Simulation summary

At the r²SCAN+U level, LiFeF4 (C2/c, no. 15) shows a slope of E_g versus pressure of -13.9 meV/GPa, a calculated band gap volume deformation potential of 0.51 eV, a calculated direct band gap deformation potential ∂E_g,dir/∂ln V of 0.51 eV, a slope of ln(magnetic moment) vs. ln(volume) of -0.01 and a bulk modulus of 36.9 GPa.

According to DFT-r2SCAN, SrCu2GeS4 (Pmn21, no. 31) has a slope of E_g versus pressure of 60.7 meV/GPa, a calculated band gap volume deformation potential of -3.58 eV, a calculated direct band gap deformation potential ∂E_g,dir/∂ln V of -3.59 eV and a bulk modulus of 58.9 GPa.

According to DFT-r2SCAN, Ba2InO3Cl (P4/nmm, no. 129) has a slope of E_g versus pressure of 59.2 meV/GPa, a calculated band gap volume deformation potential of -4.12 eV, a calculated direct band gap deformation potential ∂E_g,dir/∂ln V of -5.44 eV and a bulk modulus of 69.7 GPa.

According to DFT-r2SCAN, BaSbO2F (Cmcm, no. 63) has a slope of E_g versus pressure of -11.6 meV/GPa, a calculated band gap volume deformation potential of 0.62 eV, a calculated direct band gap deformation potential ∂E_g,dir/∂ln V of 0.67 eV and a bulk modulus of 53.2 GPa.

At the r²SCAN+rVV10 level, Rb3SnBr6 (R-3) shows a slope of E_g versus pressure of -319 meV/GPa, a calculated band gap volume deformation potential of 2.04 eV, a calculated direct band gap deformation potential ∂E_g,dir/∂ln V of 1.72 eV and a bulk modulus of 6.4 GPa.

At the DFT-r2SCAN level, Na2WTe4O12 (C2/c, no. 15) shows a slope of E_g versus pressure of -104 meV/GPa, a calculated band gap volume deformation potential of 3.80 eV, a calculated direct band gap deformation potential ∂E_g,dir/∂ln V of 3.25 eV and a bulk modulus of 36.4 GPa.

According to r²SCAN+rVV10, Cs2As3 (Fmmm, no. 69) has a slope of E_g versus pressure of -5.3 meV/GPa, a calculated band gap volume deformation potential of 0.08 eV, a calculated direct band gap deformation potential ∂E_g,dir/∂ln V of 0.07 eV and a bulk modulus of 14.5 GPa.

At the r²SCAN+rVV10 level, BaSrOTe (P4/nmm, no. 129) shows a slope of E_g versus pressure of -72.6 meV/GPa, a calculated band gap volume deformation potential of 3.13 eV, a calculated direct band gap deformation potential ∂E_g,dir/∂ln V of 2.99 eV and a bulk modulus of 43.1 GPa.

According to r²SCAN+rVV10, C6H6AgLiN4 (P21/c, no. 14) has a slope of E_g versus pressure of -242 meV/GPa, a calculated band gap volume deformation potential of 2.52 eV, a calculated direct band gap deformation potential ∂E_g,dir/∂ln V of 2.52 eV and a bulk modulus of 10.4 GPa.

According to DFT-r2SCAN, Cu3VSe2S2 (Cmm2, no. 35) has a slope of E_g versus pressure of 6.6 meV/GPa, a calculated band gap volume deformation potential of -0.28 eV, a calculated direct band gap deformation potential ∂E_g,dir/∂ln V of -1.02 eV and a bulk modulus of 43.3 GPa.

At the DFT-r2SCAN level, BaV2O5(SeO3) (Pnma, no. 62) shows a slope of E_g versus pressure of 2.9 meV/GPa, a calculated band gap volume deformation potential of -0.13 eV, a calculated direct band gap deformation potential ∂E_g,dir/∂ln V of -0.62 eV and a bulk modulus of 44.2 GPa.

At the DFT-r2SCAN level, krauskopfite (BaSi2O4(OH)2·2H2O) shows a slope of E_g versus pressure of 96.8 meV/GPa, a calculated band gap volume deformation potential of -4.19 eV, a calculated direct band gap deformation potential ∂E_g,dir/∂ln V of -4.19 eV and a bulk modulus of 43.3 GPa.

According to DFT-r2SCAN, CsBrO3 (R3m, no. 160) has a slope of E_g versus pressure of -124 meV/GPa, a calculated band gap volume deformation potential of 2.40 eV, a calculated direct band gap deformation potential ∂E_g,dir/∂ln V of 2.40 eV and a bulk modulus of 19.3 GPa.

According to r²SCAN+rVV10, Nb2SiS10 (P21212, no. 18) has a slope of E_g versus pressure of -49.3 meV/GPa, a calculated band gap volume deformation potential of 0.66 eV, a calculated direct band gap deformation potential ∂E_g,dir/∂ln V of 0.52 eV, a slope of ln(magnetic moment) vs. ln(volume) of 0.31 and a bulk modulus of 13.3 GPa.

According to DFT-r2SCAN, Ca2CuRuO6 (P21/c) has a slope of E_g versus pressure of 9.5 meV/GPa, a calculated band gap volume deformation potential of -1.56 eV, a calculated direct band gap deformation potential ∂E_g,dir/∂ln V of -1.11 eV, a slope of ln(magnetic moment) vs. ln(volume) of -0.05 and a bulk modulus of 164 GPa.

According to DFT-r2SCAN, MoO3 (Pm-3m, no. 221) has a slope of E_g versus pressure of 4.1 meV/GPa, a calculated band gap volume deformation potential of -0.94 eV, a calculated direct band gap deformation potential ∂E_g,dir/∂ln V of -1.56 eV and a bulk modulus of 231 GPa.

According to DFT-r2SCAN, Zr3Ni4Sb4 (I-42m, no. 121) has a slope of E_g versus pressure of 1.6 meV/GPa, a calculated band gap volume deformation potential of -0.19 eV, a calculated direct band gap deformation potential ∂E_g,dir/∂ln V of -0.12 eV and a bulk modulus of 117 GPa.

At the DFT-r2SCAN level, CuMgSi2O6 (C2/c) shows a slope of E_g versus pressure of -15.9 meV/GPa, a calculated band gap volume deformation potential of 1.35 eV, a calculated direct band gap deformation potential ∂E_g,dir/∂ln V of 1.39 eV, a slope of ln(magnetic moment) vs. ln(volume) of 0.01 and a bulk modulus of 84.6 GPa.

According to DFT-r2SCAN, BaMoN3 (C2/m, no. 12) has a slope of E_g versus pressure of 6.7 meV/GPa, a calculated band gap volume deformation potential of -0.71 eV, a calculated direct band gap deformation potential ∂E_g,dir/∂ln V of -0.76 eV and a bulk modulus of 107 GPa.

At the DFT-r2SCAN level, K2LiBP2O8 (P21/c) shows a slope of E_g versus pressure of 105 meV/GPa, a calculated band gap volume deformation potential of -5.49 eV, a calculated direct band gap deformation potential ∂E_g,dir/∂ln V of -5.35 eV and a bulk modulus of 52.2 GPa.

At the r²SCAN+rVV10 level, Ga2Se3 (P6122) shows a slope of E_g versus pressure of 102 meV/GPa, a calculated band gap volume deformation potential of -3.76 eV, a calculated direct band gap deformation potential ∂E_g,dir/∂ln V of -3.76 eV and a bulk modulus of 36.9 GPa. Measurements on Ga2Se3 (Cc) find a bulk modulus of 51 GPa (powder, high-pressure X-ray diffraction).

At the r²SCAN+rVV10 level, CsNdHgSe3 (Cmcm) (remark: 4f levels left out) shows a slope of E_g versus pressure of 22.6 meV/GPa, a calculated band gap volume deformation potential of -0.56 eV, a calculated direct band gap deformation potential ∂E_g,dir/∂ln V of -0.56 eV and a bulk modulus of 25.0 GPa.

According to r²SCAN+rVV10, AgBiSeS (P63mc, no. 186) has a slope of E_g versus pressure of 6.7 meV/GPa, a calculated band gap volume deformation potential of -0.42 eV, a calculated direct band gap deformation potential ∂E_g,dir/∂ln V of -1.07 eV and a bulk modulus of 62.6 GPa.

According to r²SCAN+rVV10, SbAsP2 (Cm) has a slope of E_g versus pressure of -216 meV/GPa, a calculated band gap volume deformation potential of 5.09 eV and a bulk modulus of 23.6 GPa.

At the DFT-r2SCAN level, In5S5Br (Pmn21) shows a slope of E_g versus pressure of -82.3 meV/GPa, a calculated band gap volume deformation potential of 2.90 eV and a bulk modulus of 35.3 GPa.

At the r²SCAN+rVV10 level, Tl4O3 (P21/m, no. 11) shows a slope of E_g versus pressure of -129 meV/GPa, a calculated band gap volume deformation potential of 4.03 eV, a calculated direct band gap deformation potential ∂E_g,dir/∂ln V of 3.25 eV and a bulk modulus of 31.2 GPa.

At the DFT-r2SCAN level, Cd2B2O5 (P-1, no. 2) shows a slope of E_g versus pressure of 40.7 meV/GPa, a calculated band gap volume deformation potential of -4.13 eV, a calculated direct band gap deformation potential ∂E_g,dir/∂ln V of -4.24 eV and a bulk modulus of 101 GPa.

According to DFT-r2SCAN, Dy2O2(CN2) (P-3m1, no. 164) (remark: 4f levels left out) has a slope of E_g versus pressure of 13.1 meV/GPa, a calculated band gap volume deformation potential of -1.76 eV, a calculated direct band gap deformation potential ∂E_g,dir/∂ln V of -1.96 eV and a bulk modulus of 135 GPa.

According to r²SCAN+rVV10, RbAg3Te2 (C2/m, no. 12) has a slope of E_g versus pressure of 2.4 meV/GPa, a calculated band gap volume deformation potential of -0.07 eV, a calculated direct band gap deformation potential ∂E_g,dir/∂ln V of -0.63 eV and a bulk modulus of 30.8 GPa.

At the DFT-r2SCAN level, BaSb2B4O12 (C2/c, no. 15) shows a slope of E_g versus pressure of 86.2 meV/GPa, a calculated band gap volume deformation potential of -6.85 eV, a calculated direct band gap deformation potential ∂E_g,dir/∂ln V of -7.06 eV and a bulk modulus of 79.5 GPa.

According to DFT-r2SCAN, BaBeAsH (P4/nmm) has a slope of E_g versus pressure of -3.3 meV/GPa, a calculated band gap volume deformation potential of 0.17 eV, a calculated direct band gap deformation potential ∂E_g,dir/∂ln V of 0.07 eV and a bulk modulus of 52.5 GPa.

At the r²SCAN+rVV10 level, CH6F6N3P (R-3m, no. 166) shows a slope of E_g versus pressure of -17.8 meV/GPa, a calculated band gap volume deformation potential of 0.35 eV, a calculated direct band gap deformation potential ∂E_g,dir/∂ln V of 0.10 eV and a bulk modulus of 19.4 GPa.